According to mBJ, brookite titanium(IV) oxide (Pbca, #61) has an electron effective mass of 1.89 m_e. Measurements on TiO2 (anatase, I41/amd) find an electron mass of 1 m_e (approximate).

At the HSE06 hybrid DFT level, lithium vanadium disulfide (P63/mmc, #194) shows a calculated energy gap of 1.59 eV.

At the HSE06 hybrid DFT level, Zn3SnHg2S6 (P1) shows a maximum first-shell Sn–neighbour separation r_max of 2.944 angstrom.

According to r2SCAN+D3(BJ), the CaInN (110) surface (P4/nmm, #129) (10.2 Å film) has a surface energy σ of 0.67 J m⁻².

At the HSE06 hybrid DFT level, LiAlO2 (Aem2) shows a ΔHf of -2.76 eV/atom. When LiAlO2 (P41212) is measured, the formation enthalpy is -1190 kJ/mol (298 K, Kubaschewski's thermochemical tables).

At the r2SCAN+U level, Cs2Co3FeF12 (R-3m, #166) shows a F 2p orbital occupancy per atom of 5.7 and a DOS-weighted average of E − EF over occupied F 2p states of -4.17 eV.

At the r2SCAN meta-GGA level, CaRu2C2 (Fddd, #70) shows an unscreened free-electron (Drude) plasma energy of 2.74 eV, a minimum unscreened plasma energy over polarizations of 2.21 eV, a lowest plasmon energy of 13.97 eV, a solar absorptivity of the opaque material of 52 %, a visible light transmittance of a 10 nm film of 22 % and an energy width ΔE of the hyperbolic window of 0.00 eV.

According to r2SCAN meta-GGA, the (110) surface of TiNbN2 (P4/mmm) (ending in TiNbN2 over TiNbN2) has a workfunction of 2.91 eV.

According to r2SCAN+rVV10, amorphous ZrTiOx (Zr:Ti = 64:36) (remark: a learned potential made the glass) has an average Born effective charge of O of -2.62 e, an average Born effective charge of Ti of 4.99 e and an average Born effective charge of Zr of 5.37 e.

According to DFT (PBEsol), Hf2Pt3Ni3 (Pmmm, #47) has a volume of 14.2 Å³ per atom.

According to r2SCAN + spin-orbit coupling, FeCu4Al5 (P4/mmm) has an anisotropy constant K of 0.043 MJ/m³ and an E_MCA of 0.034 meV per magnetic atom.

At the HSE06 + spin-orbit coupling level, electrons in wurtzite GaAs (P63mc) shows a thermoelectric power at 600 K and a carrier density of 1e+18 cm⁻³ of -378 μV K⁻¹, a thermoelectric power at 600 K and a carrier density of 1e+19 cm⁻³ of -217 μV K⁻¹ and a thermoelectric power at 600 K and a carrier density of 1e+20 cm⁻³ of -136 μV K⁻¹.

At the r2SCAN+rVV10 level, In4SnBi4 (I4/m, #87) shows a Vzz at the In nucleus of 3.66 ×10²¹ V/m², a (Vxx − Vyy)/Vzz at the In site of 0.20, a size of the In NMR quadrupolar coupling CQ of 68.3 MHz, a highest nuclear quadrupole resonance frequency of indium of 11.3 MHz, a Vzz at the Sn nucleus of -7.44 ×10²¹ V/m² and a (Vxx − Vyy)/Vzz at the Sn site of 0.00.

According to r2SCAN+rVV10, (NH4)2Cd3(SO4)3(OH)2·2H2O (Cmc21, #36) has an in-plane electron mass of 0.51 m_e, a conduction-band density-of-states effective mass of 0.55 m_e, an effective DOS Nc (T = 300 K) of 1e+19 per cm³, an energy distance from the lowest conduction band to the next of 1.45 eV, an effective mass of a hole (m*h) of 11 m_e and a hole mass mh along the layers of 11 m_e.

According to r2SCAN+rVV10, BaHfSe3 (C2/c) has a first-neighbor distance r(Hf–Se) of 2.66 angstrom and a first-neighbor distance r(Ba–Se) of 3.29 angstrom.

At the r2SCAN meta-GGA level, Ba3Bi2O6 (I4/mmm, #139) shows a volume of 19.3 Å³ per atom.